First-principles data

DFT-r2SCAN run on tetragonal La3Ge6N11 in P4bm, No. 100 finished: static permittivity = 18
DFT-PBEsol run on tetragonal Sr2GaNbO6 in I4/m, No. 87 finished: static permittivity = 31
DFT-PBEsol run on Al4SiC4 in P63mc, +0.75% uniaxial strain along [11-20] finished: static permittivity = 16
DFT-r2SCAN run on orthorhombic Ca3MgO4 in Cmmm, No. 65 finished: static permittivity = 18 [experiment: Ca3MgO4 (alloy, Fm-3m): static permittivity 10 (film, 15 nm, capacitance-voltage)]
r2SCAN+rVV10, with HSE06's ε∞ run on monoclinic Ti2Si2O7 in C2/m, No. 12 finished: static permittivity = 9
DFT-r2SCAN run on Cs3SiF7 in P4/mbm finished: static permittivity = 7
DFT-PBEsol run on monoclinic MgZn5TeSSe4 in Cm, No. 8 (remark: doubtful) finished: static permittivity = 10
r2SCAN+U and HSE06 run on orthorhombic MgV4O10 in Amm2, No. 38 finished: static permittivity = 11
DFT-PBEsol run on trigonal LiYS2 in P3m1, No. 156 finished: static permittivity = 12
r2SCAN+U and HSE06 run on monoclinic Sr2MnSn2O8 in C2/m, No. 12 finished: static permittivity = 10
r2SCAN+D4 run on monoclinic C8H6Te2 in P2_1/c, No. 14 finished: static permittivity = 4
DFT-r2SCAN run on Cs2GeF2Cl4 in I4/mmm, at 2 GPa finished: static permittivity = 5
DFT-r2SCAN run on monoclinic ordered Cd0.5Zn0.5Sn0.5Ge0.5O2 in Pm, No. 6, under +3% shear between [010] and [001] finished: static permittivity = 17
DFT-r2SCAN run on orthorhombic Y2O2(CO3) in Cmcm, No. 63 finished: static permittivity = 12
DFT-r2SCAN run on monoclinic Cu2SiS3, +3.6% [001] uniaxial strain, lateral dimensions fixed (remark: doubtful) finished: static permittivity = 10
r2SCAN0 run on ScAlO3 perovskite in Pnma, No. 62 finished: static permittivity = 17
DFT-r2SCAN run on Ca2AgSbO6 in P21/m finished: static permittivity = 15
DFT-r2SCAN run on dolomite-type CaSn(BO3)2 finished: static permittivity = 9
r2SCAN and PBEsol run on GdLu3S6 in P21/m finished: static permittivity = 17
DFT-r2SCAN run on tetragonal ordered AlP0.4As0.6 in I-4m2, No. 119, pressurized to 3 GPa finished: static permittivity = 10
r2SCAN and r2SCAN+rVV10 run on monoclinic ordered SiSe1.5S0.5 in Cm, No. 8 finished: static permittivity = 6
DFT-PBEsol run on orthorhombic NaIn2I3 in Immm, No. 71 finished: static permittivity = 17
DFT-r2SCAN run on Na2InGaS4 in I-4 finished: static permittivity = 8
r2SCAN+U run on hexagonal AgCoO2 in P6_3/mmc, No. 194 finished: static permittivity = 11